Task: estimate the DFT-r2SCAN result for TiNiCu [I4mm, no. 107].
Answer: reflectance (450 nm) 58 %, reflectance (550 nm) 51 %, reflectance (633 nm) 49 % and reflectance (650 nm) 48 %

Task: estimate the PET-OMATPES (a learned potential that was trained on r2SCAN), at its own relaxed structure and not DFT's result for L21 Pd₂ZrSn.
Answer: volume 18.0 Å³/atom

Q: What does DFT-r2SCAN give for the (10-10) surface of BiPtTeO6 [P-31c] (ending in Te (out of PtTe) over half a plane of O, half a plane of O, Pt (out of PtTe) and Bi2O4)?
A: The work function is 5.04 eV.

Task: estimate the r2SCAN+U result for CrSnO₄ [C2/m, no. 12].
Answer: effective density of valence states at 300 K 4.5e+19 per cm³, distance to the next valence band of its spin 0.64 eV and distance to the valence top of the other spin 0.48 eV

Q: What does DFT-r2SCAN give for LiAu₃Sn₄ [P6₃mc, no. 186]?
A: The reflectance (450 nm) is 72 %, the reflectance (550 nm) is 74 %, the reflectance (633 nm) is 71 % and the reflectance (650 nm) is 70 %.

Task: estimate the r2SCAN+rVV10 result for NaPbBr₂Cl [Cmcm, no. 63].
Answer: mean electron effective mass 0.60 m_e

Q: What does DFT-r2SCAN give for hexagonal Al₄SiC₄?
A: The volume is 11.2 Å³/atom.
When it is measured, the volume is 11.20 Å³/atom (298 K, diffraction).

Q: What does r2SCAN with HSE06 band edges give for As-site Si (Si_{As}) in Ta₄Co₅As₅ [I-4, no. 82] (site 8g at 0.09 0.21 0.75) (remark: further charges may be stable)?
A: The zero phonon line (electron capture at charge 0) is 0.97 eV, the relaxation energy (electron capture at charge 0) is 0.28 eV, the mean phonon energy (electron capture at charge 0) is 30 meV, the lower bound on the Huang Rhys factor (electron capture at charge 0) is 9.4, the classical barrier to nonradiative capture (electron capture at charge 0) is 0.42 eV and the emission peak if radiative (electron capture at charge 0) is 0.69 eV.

Q: What does DFT-r2SCAN give for Gd₂O₃ [R-3c, no. 167]?
A: The bulk modulus is 137 GPa.
Experimentally, Gd2O3 (cubic C-type, Ia-3) has a bulk modulus of 118 GPa (Birch-Murnaghan fit with free pressure derivative 13.9, uncertainty 21 GPa, high-pressure XRD).

Q: What does DFT-r2SCAN give for Ce2IrPdGe4 [Amm2]?
A: The nearest neighbours (Ir–Ge) is 2.40 Å, the nearest neighbours (Pd–Ge) is 2.45 Å and the nearest neighbours (Ce–Ge) is 3.23 Å.

Task: estimate the DFT-r2SCAN result for HfAu₆Al [C2/m, no. 12].
Answer: states at the Fermi level 0.22 per eV per atom

Task: estimate the DFT-PBEsol result for In₂Al₂SeS₃ [C2/m, no. 12].
Answer: density of states within about 0.4 eV of the Fermi level 0.078 states/eV per atom

Task: estimate the DFT-r2SCAN result for Cu3VTe2S2 [Cmm2].
Answer: shear modulus 24.7 GPa, Young's modulus 61.7 GPa, Poisson ratio 0.25, density 5.18 g/cm³, hydrostatic bulk modulus 40.7 GPa and universal anisotropy index 0.23

Task: estimate the r2SCAN+U result for inverse trirutile Cr2WO6 [P42/mnm].
Answer: percent change of axes for 1 percent of volume (a) 0.37 and percent change of axes for 1 percent of volume (c) 0.26

Q: What does r2SCAN+rVV10 give for GaP(110) deposited on SiGe(110)?
A: The work of separation is 2.57 J/m², the shortest distance across is 2.28 Å and the interface dipole is -0.138 eV.

Q: What does r2SCAN with HSE06 band edges give for Y-site Mg (Mg_{Y}) in LaY₃O₆ [C2, no. 5] (site 4c at 0.24 0.28 0.74, in the growth that favours it most)?
A: The formation energy with Fermi level at valence band top (charge +1) is 1.76 eV, the formation energy with Fermi level at valence band top (charge 0) is 2.45 eV and the formation energy with Fermi level at valence band top (charge -1) is 3.57 eV.

Q: What does r2SCAN+U give for Rb₂Co₂O₃ [Pnma, no. 62]?
A: The electron density of states mass is 0.51 m_e, the effective density of conduction states at 300 K is 9e+18 per cm³, the distance to the next conduction band of its spin is 0.42 eV, the distance to the conduction bottom of the other spin is 0.18 eV, the hole mass is 4.5 m_e and the hole density of states mass is 5.5 m_e.

Task: estimate the DFT-r2SCAN result for YSc₂MgRh₄ [R-3m, no. 166].
Answer: elastic constant (C11) 206 GPa, elastic constant (C12) 99.1 GPa, elastic constant (C13) 99.5 GPa, elastic constant (C33) 197 GPa, elastic constant (C44) 59.5 GPa and elastic constant (C14) 4.1 GPa

Q: What does PBEsol+D3(BJ) give for LiZnAs [P6₃mc, no. 186]?
A: The formation energy is -0.50 eV/atom.

Q: What does DFT-r2SCAN give for TiMnRhSn [F-43m, no. 216]?
A: The sizes of spin moments (with spin-orbit coupling, Mn) is 3.45 μB.

Q: What does r2SCAN+U give for Ba2BiNiO6 [Fm-3m]?
A: The calculated band gap with spin-orbit coupling is 0.00 eV.

Q: What does DFT-PBEsol give for Mn5Te6 [R-3]?
A: The net magnetic moment is 1.52 μB/atom.

Task: estimate the DFT-r2SCAN result for AgCdCr₄Se₈ [F-43m, no. 216].
Answer: nearest neighbours (Cr–Se) 2.53 Å, nearest neighbours (Ag–Se) 2.58 Å and nearest neighbours (Cd–Se) 2.60 Å

Q: What does DFT-r2SCAN give for Sr₂Rh₂As₂N [C2/m, no. 12]?
A: The field gradient Vzz (As) is -3.02 ×10²¹ V/m², the field gradient's asymmetry (As) is 0.43, the quadrupole coupling size (As) is 22.7 MHz, the highest NQR line (As) is 11.7 MHz, the field gradient Vzz (N) is 2.63 ×10²¹ V/m² and the field gradient's asymmetry (N) is 0.80.

Task: estimate the r2SCAN+U result for MnCr₂F₈ [I-42m, no. 121] (remark: without LO-TO splitting).
Answer: highest zone-center phonon frequency 588 cm-1

Q: What does DFT-r2SCAN give for CaCo4Ge6 [I-42m]?
A: The shear modulus is 68.4 GPa, the Young's modulus is 176 GPa, the Poisson ratio is 0.28, the density is 7.15 g/cm³, the hydrostatic bulk modulus is 135 GPa and the universal anisotropy index is 2.1.

Task: estimate the mTASK result for GeBiTe3 [P-31m].
Answer: calculated band gap 0.97 eV

Q: What does DFT-r2SCAN give for K2Se2O5 [P1]?
A: The electrons per atom (filled shells, K 3p) is 6.0, the band centre from the valence band top (filled shells, K 3p) is -11.60 eV, the electrons per atom (filled shells, Se 4p) is 2.2, the band centre from the valence band top (filled shells, Se 4p) is -4.57 eV, the electrons per atom (filled shells, O 2p) is 4.9 and the band centre from the valence band top (filled shells, O 2p) is -2.30 eV.

Q: What does DFT-r2SCAN give for Pa₆PS₅ [C2/m, no. 12]?
A: The formation energy is -1.70 eV/atom.

Task: estimate the DFT-PBEsol result for Cd2Sn2S3Se [Cm].
Answer: volume 23.8 Å³/atom

Task: estimate the r2SCAN with HSE06 band edges result for O-site N (N_{O}) in Cs₃Y(PO₄)₂ [P2₁, no. 4] (site 2a at 0.48 0.8 0.21).
Answer: zero phonon line (electron capture at charge 0) 3.34 eV, relaxation energy (electron capture at charge 0) 1.34 eV, mean phonon energy (electron capture at charge 0) 69 meV, lower bound on the Huang Rhys factor (electron capture at charge 0) 19.5 and emission peak if radiative (electron capture at charge 0) 2.00 eV

Task: estimate the HSEsol result for YSc₂In₂N₅ [R3m, no. 160].
Answer: calculated smallest direct gap 2.773 eV